With r2SCAN, we obtain for a Ru3Ti2As2(10-11) slab (No. 160) (As-terminated, with Ru, Ti, Ru, As and Ru beneath, from the bulk band edges) a surface ionization energy of 4.3 eV.
Calculations on HgSO4 (Pmn21) with r²SCAN+rVV10, corrected for spin-orbit coupling yield an energy of formation of -1.2 eV per atom. When it is measured, the formation enthalpy is -707.4 kJ/mol (powder, standard thermochemical table).